With r2SCAN+rVV10, we obtain for MoNaCsS₄ [P2₁/m, no. 11] a magnitude of C_Q(Na) of 1.31 MHz, a highest ν_NQR(Na) of 0.705 MHz, a V_zz(Mo) of -1.47 ×10²¹ V/m², an EFG asymmetry parameter η at the Mo site of 0.92, a magnitude of C_Q(Mo) of 0.783 MHz and a highest ν_NQR(Mo) of 0.210 MHz.
With r2SCAN+rVV10, we obtain for C₁₀H₁₀O₆ [P1̄, no. 2] a cell volume per atom of 8.6 Å³ per atom. When C10H10O6 (P-1) is measured, the volume is 9.31 Å³/atom (296 K, diffraction).
Calculations on LaCuO3 [R-3c] (temperature: 300) with HSE06 (remark: without scattering by spins) yield a κ_ph at room temperature along the most thermally conductive direction, from the BTE at the HSE06 level of 3.15 W/mK, a mean lattice contribution to the thermal conductivity at room temperature with all elements monoisotopic (Boltzmann equation, HSE06) of 2.72 W/mK, a 300 K lattice thermal conductivity (LTC) along a from the Peierls–Boltzmann equation using HSE06 of 2.48 W/mK, a lattice thermal conductivity along the b axis at room temperature from the Boltzmann transport equation with HSE06 of 2.48 W/mK and a HSE06 lattice thermal conductivity κ_lat in the c direction at room temperature from the phonon Boltzmann equation of 3.15 W/mK.
Calculations on a F atom occupying an O lattice site in TiCa₂O₄ [Pnma, no. 62] (8d: 0.16, 0.54, 0.28) with r2SCAN with HSE06 band edges yield a donor level (+/0) above E_v of 4.51 eV, a donor level (+/0) below E_c of 1.32 eV, an acceptor level (0/-) above E_v of 5.31 eV and an acceptor level (0/-) below E_c of 0.52 eV.
With r2SCAN, we obtain for BaBeAsO₄F [Cc, no. 9] a magnitude of C_Q(Be) of 0.058 MHz, a highest ν_NQR(Be) of 0.029 MHz, a V_zz(As) of -3.98 ×10²¹ V/m², an EFG asymmetry parameter η at the As site of 0.09, a magnitude of C_Q(As) of 29.9 MHz and a highest ν_NQR(As) of 15.0 MHz.
Calculations on Heusler SnPd₂Sc [Fm3̄m, no. 225] with r2SCAN yield an E_f of -0.89 eV per atom.
With r2SCAN+U, we obtain for VGaSc₂O₆ [R3, no. 146] a mean on-site force constant Φ_ii of Sc of 248 N/m, a mean on-site force constant Φ_ii of Ga of 243 N/m, a mean on-site force constant Φ_ii of V of 308 N/m and a mean on-site force constant Φ_ii of O of 197 N/m.
Calculations on BaCrP₂O₈ [P3̄, no. 147] with HSE06 yield a maximum absolute local magnetic moment on Cr (atomic-sphere integration) of 1.72 μB.
Calculations on Ga₄Cu₃Se₈ [P4̄, no. 81] with r2SCAN yield a plasma energy ħω_p of 1.82 eV, a root-mean-square Fermi velocity of 2.47 ×10⁵ m/s, an interconnect figure of merit ρλ of 39.1 ×10⁻¹⁶ Ω m², an ω_p,min of 1.62 eV, a plasma frequency along the direction where it is highest of 1.90 eV and a resistivity scaling figure of merit ρλ for the best axis of 35.8 ×10⁻¹⁶ Ω m².
With rVV10, we obtain for Tl₂MgCaI₆ [Pm, no. 6] (remark: without LO-TO splitting) a top zone-centre optical mode of 205 cm⁻¹.
With r2SCAN, we obtain for AlAg [P-3m1] (2 + 2 superlattice) a cell volume per atom of 16.5 Å³ per atom. Experimentally, AlAg (R-3m) has a volume of 17.18 Å³/atom (diffraction).
Calculations on Pa₂Si₂O₉ [Pmmn, no. 59] with r2SCAN yield a modulus of elasticity in shear of 54 GPa and an E-modulus of 139 GPa.
With r2SCAN+U with the gap of HSE06, with independent particles, we obtain for MgV13O18 [P1] a film k at 193 nm of 0.50 and a film refractive index at 193 nm of 2.27.
Calculations on AuTi₃ [I4/mmm, no. 139] (lattice parameters set to Ti₃Cu values) with OFR2 (remark: doubtful) yield an average band velocity magnitude at E_F of 1.935 10⁵ m/s.
With PBEsol with spin–orbit coupling, we obtain for α-hafnium metal a ħΩ_p of 4.1 eV, a Fermi velocity v_F (rms) of 0.43 ×10⁶ m/s, a sum of the spin-up and spin-down DOS at the Fermi energy of 0.74 per eV per atom, a total e–ph coupling constant of 0.42, an electron–phonon transport coupling constant λ_tr of 0.47 and a median phonon energy weighted by α_tr²F(ω)/ω of 11 meV. Experimentally, it has an electron–phonon coupling constant of 0.34 (by McMillan's formula).
With HSE06, we obtain for AgMgIrF6 [P-31c] a computed band gap of 4.05 eV.
Calculations on RhCu5 [C2/m] with r2SCAN yield a bulk modulus B_0 of 179 GPa.
With r2SCAN, we obtain for IrGd₆O₁₂ [R3̄, no. 148] (evaluated at temperature T = 600 K) a single-grain lattice thermal conductivity κ_l (a axis, 100 nm grain) of 1.9 W/mK, a κ_L ∥ b (within one 100 nm grain) of 1.9 W/mK and a κ_L along c in a single 100 nm grain of 2.2 W/mK.
With r2SCAN+rVV10, we obtain for Cd₅SeS₄ [R3m, no. 160] a mean atoms-in-molecules (AIM) basin volume for Cd of 20.9 Å^3, a mean atoms-in-molecules (AIM) basin volume for Se of 33.2 Å^3 and a mean atoms-in-molecules (AIM) basin volume for S of 29.8 Å^3.
Calculations on FeZn₃O₄ [P4/mmm, no. 123] with r2SCAN+U (remark: the magnetic order is undecided) yield a magnetic moment of 0.00 Bohr magnetons per atom.
Calculations on MnSb₂Se₄ [C2/m, no. 12] with r2SCAN+rVV10 yield a largest local spin moment inside an integration sphere of 4.37 μB.
With r2SCAN, we obtain for Ga₃Pr₅ [P4/ncc, no. 130] a minimum Ga–Ga interatomic distance of 2.65 Å and a nearest-neighbour Pr–Ga distance of 3.11 Å.
Calculations on NiGeF₆ [R3̄, no. 148] with r2SCAN+U and HSE06 yield a high-frequency dielectric constant ε_∞ of 2.22, an ε_ion of 2.65, an optical refractive index of 1.49, a birefringence of 0.011, a sub-bandgap reflectance of 0.039 and a high-frequency polarizability α_∞ of 6.35 Å³ per formula unit.
With PET-OMAD-S (machine-learned potential), we obtain for RhLaLiSb [F4̄3m, no. 216] a cell volume per atom of 19.6 Å³ per atom.
With r2SCAN+rVV10, we obtain for BaGeS₂ [Pmc2₁, no. 26] an E_f of -1.40 eV per atom.
With r2SCAN, we obtain for ZnPt₂Nb [P4/mmm, no. 123] an ε_2^inter(3 eV) of 16 and an ε_2^inter(5 eV) of 11.
With r2SCAN+rVV10, we obtain for NaCsSb [I4/mmm, no. 139] a minimum Sb–Sb interatomic distance of 3.03 Å, a nearest-neighbour Na–Sb distance of 3.13 Å and a nearest-neighbour Cs–Sb distance of 3.70 Å.
With r2SCAN, we obtain for La₂PH₃ [P3̄m1, no. 164] a mean Bader effective charge Q_B of La of 1.78 e, a mean Bader effective charge Q_B of P of -1.63 e and a mean Bader effective charge Q_B of H of -0.64 e.
With r2SCAN+rVV10, we obtain for Sc₂CF₂ [R3̄m, no. 166] (evaluated at temperature T = 300 K) an a-axis lattice thermal conductivity of 30 W/mK, a phonon thermal conductivity along b of 30 W/mK and a κ_L along c of 3.4 W/mK.
Calculations on La₄Sb₂N₂S [C2/m, no. 12] with r2SCAN+rVV10 yield a density of states at the Fermi level with spin-orbit coupling of 0.11 per eV per atom.
Calculations on lanthanum monogermanide [Pnma, no. 62] with r2SCAN yield an average energy of a set of vacancies of 1.61 eV.
With r2SCAN+U, we obtain for PdNi₃Ca₃O₈ [R3̄m, no. 166] an E above hull of 40 meV per atom and a ρ of 5.03 g/cm3.